Simulation summary

compound & symmetry & case & functional & remark & result & lab value \\
\hline
GdSn$_{22}$SbO$_{48}$ & Cmm2 & - & a learned potential, harmonic, at constant volume, without any electrons' part, on a structure that the potential relaxed and DFT didn't & - & harmonic heat capacity at 298 K by a learned potential 1310 J/(mol K) & - \\
TiVRu$_2$Si$_4$ & P4/mmm & on the lattice of TiVNi2Si4 & PBEsol+DMFT & - & γ 22.352 mJ/(mol K²) & - \\
Ta$_6$FeSb$_2$ & P$\bar{6}$2m & - & PBEsol+DMFT & - & γ 13.212 mJ/(mol K²) & - \\
Ba$_3$CaPd$_8$ & R3m & - & DFT (r2SCAN) & - & convex hull distance ΔE$_{hull}$ 23 meV atom⁻¹; crystal binding energy relative to isolated atoms 4.06 eV per atom; DOS at the Fermi level 0.31 per eV per atom; bare Sommerfeld coefficient 8.8 mJ/(mol K²); theoretical density 8.65 g/cm³ & - \\
In$_4$C$_2$SSe & I$\bar{4}$ & - & DFT (r2SCAN) & - & frequency of the lowest Γ-point optical mode (negative values denote imaginary frequencies) 67.84 1/cm; directionally averaged linear coefficient of thermal expansion (CTE) at room temperature 5.676 ppm/°C; thermodynamic Grüneisen parameter γ$_{th}$ at room temperature 0.860; heat capacity C$_p$ at room temperature 171.20 J/(mol K); standard entropy at 298.15 K 238.56 J/(mol K) & - \\
RhHf & Pm$\bar{3}$m & - & PBEsol+DMFT & - & γ 4.350 mJ/(mol K²) & RhHf (phase not stated): Sommerfeld coefficient 2.5 mJ/(mol K²) (annealed 2 h at 1300 °C, low-temperature specific heat) \\
Sc$_5$Mg$_4$Zr & P4/mmm & - & DFT (r2SCAN) & - & convex hull distance ΔE$_{hull}$ 17 meV atom⁻¹; crystal binding energy relative to isolated atoms 3.29 eV per atom; DOS at the Fermi level 0.96 per eV per atom; bare Sommerfeld coefficient 22.6 mJ/(mol K²); theoretical density 2.93 g/cm³ & - \\
Li$_2$Mg$_2$PdAuGa$_2$ & P$\bar{4}$m2 & - & DFT (r2SCAN) & - & convex hull distance ΔE$_{hull}$ 7 meV atom⁻¹; crystal binding energy relative to isolated atoms 3.00 eV per atom; DOS at the Fermi level 0.27 per eV per atom; bare Sommerfeld coefficient 5.12 mJ/(mol K²); theoretical density 6.78 g/cm³; formation energy with SOC -0.541 eV per atom & - \\
ScRhPtZn & F-43m & - & PBEsol+DMFT & - & γ 4.996 mJ/(mol K²) & - \\
Sr$_2$SiO$_3$Cl$_2$ & I4/m & - & DFT (r2SCAN) & - & constant-volume heat capacity (Cv, 50 K) 44.0 J/(mol K); constant-volume heat capacity (Cv, 100 K) 93.6 J/(mol K); constant-volume heat capacity (Cv, 200 K) 138.4 J/(mol K); constant-volume heat capacity (Cv, 298 K) 159.2 J/(mol K); constant-volume heat capacity (Cv, 600 K) 184.8 J/(mol K); constant-volume heat capacity (Cv, 1000 K) 193.6 J/(mol K) & - \\
TiW2Al5 & P4/mmm & +1% uniaxial strain along [110] & PBEsol+DMFT & - & γ 11.760 mJ/(mol K²) & - \\
Ba$_3$In$_3$Al$_2$ & Cmcm & - & DFT (r2SCAN) & - & convex hull distance ΔE$_{hull}$ 18 meV atom⁻¹; crystal binding energy relative to isolated atoms 3.05 eV per atom; DOS at the Fermi level 0.41 per eV per atom; bare Sommerfeld coefficient 7.76 mJ/(mol K²); theoretical density 5.11 g/cm³ & - \\
HfNiP & P$\bar{6}$m2 & +2.4% biaxial strain in the (0001) plane & PBEsol+DMFT & - & γ 4.683 mJ/(mol K²) & - \\
TaCuRhZn & I$\bar{4}$m2 & - & PBEsol+DMFT & - & γ 12.196 mJ/(mol K²) & - \\
CeNiSn$_3$ & Cmmm & - & DFT (r2SCAN) & - & convex hull distance ΔE$_{hull}$ 0.0 meV atom⁻¹; crystal binding energy relative to isolated atoms 4.21 eV per atom; DOS at the Fermi level 0.35 per eV per atom; bare Sommerfeld coefficient 4.15 mJ/(mol K²); theoretical density 7.67 g/cm³; formation energy with SOC -0.531 eV per atom & - \\
SrMnNiSi2 & C2 & - & PBEsol+DMFT & - & γ 22.565 mJ/(mol K²) & - \\
TiRh$_2$Li & P4/mmm & - & PBEsol+DMFT & - & γ 4.380 mJ/(mol K²) & - \\
SrO & P63/mmc & started as P63/mmc & DFT (PBEsol) & - & frequency of the lowest Γ-point optical mode (negative values denote imaginary frequencies) 124.8 1/cm; directionally averaged linear coefficient of thermal expansion (CTE) at room temperature 10.04 ppm/°C; linear thermal expansion coefficient perpendicular to the c axis at room temperature 8.131 ppm/°C; linear expansion coefficient α$_{∥c}$ at room temperature 13.86 ppm/°C; thermodynamic Grüneisen parameter γ$_{th}$ at room temperature 1.228; heat capacity C$_p$ at room temperature 44.86 J/(mol K) & SrO (Fm-3m): linear thermal expansion coefficient 13.1 10⁻⁶/K, linear thermal expansion coefficient 13.3 10⁻⁶/K (273 to 1473 K), heat capacity 45 J/(mol K) (298.15 K, evaluated compilation); SrO (NaCl type, Fm-3m): linear thermal expansion coefficient 13.5 10⁻⁶/K; SrO (rock salt, Fm-3m): Grüneisen parameter 1.743 (298 K, thermodynamic, from expansion, bulk modulus and heat capacity) \\
Ni$_2$GeO$_4$ & Fd$\bar{3}$m & - & a learned potential, quasi-harmonic to first order, at constant pressure, without any electrons' part, on a structure that the potential relaxed and DFT didn't & - & heat capacity at constant pressure at 300 K by a learned potential 128.8 J/(mol K) & - \\
Ba2AlTe4 & P21/m & - & r2SCAN+rVV10 & - & convex hull distance ΔE$_{hull}$ 17 meV atom⁻¹; crystal binding energy relative to isolated atoms 4.03 eV per atom; DOS at the Fermi level 0.07 per eV per atom; bare Sommerfeld coefficient 1.19 mJ/(mol K²); theoretical density 5.29 g/cm³; formation energy with SOC -1.419 eV per atom & - \\
amorphous ITZO (Zn:In:Sn = 64:18:18) & - & - & r2SCAN+rVV10 & a learned potential made the glass & S$_{vib}$(300 K) 2.72 k_B per atom; vibrational zero-point energy 60.2 meV atom⁻¹ & - \\
NiPt$_2$O$_6$ & P$\bar{3}$1m & - & r2SCAN+U & - & lattice vibrational entropy at 50 K 9.0 J/(mol K); lattice vibrational entropy at 100 K 36.9 J/(mol K); lattice vibrational entropy at 200 K 99.9 J/(mol K); lattice vibrational entropy at 298 K 158.4 J/(mol K); lattice vibrational entropy at 600 K 289.8 J/(mol K); lattice vibrational entropy at 1000 K 398.7 J/(mol K) & - \\
bcc V & - & - & DFT (r2SCAN) & - & relative spread of the superconducting gap 11 %; London penetration depth λ$_L$ 40 nm; coherence length 6.9 nm; renormalized Sommerfeld coefficient γ$_0$(1 + λ$_{ep}$) 11 mJ/(K² mol of formula units); density of states at the Fermi level for both spins 1.65 per eV per atom; ħΩ_p 8.2 eV & Sommerfeld coefficient 9.82 mJ/(mol K²), plasma energy 5.29 eV (from infrared Drude fit, optical) \\
Zr$_2$Ir$_3$Ga & P6$_3$/mmc & - & DFT (r2SCAN) & - & convex hull distance ΔE$_{hull}$ 46 meV atom⁻¹; crystal binding energy relative to isolated atoms 6.79 eV per atom; DOS at the Fermi level 0.67 per eV per atom; bare Sommerfeld coefficient 9.48 mJ/(mol K²); theoretical density 13.82 g/cm³; formation energy with SOC -0.860 eV per atom & - \\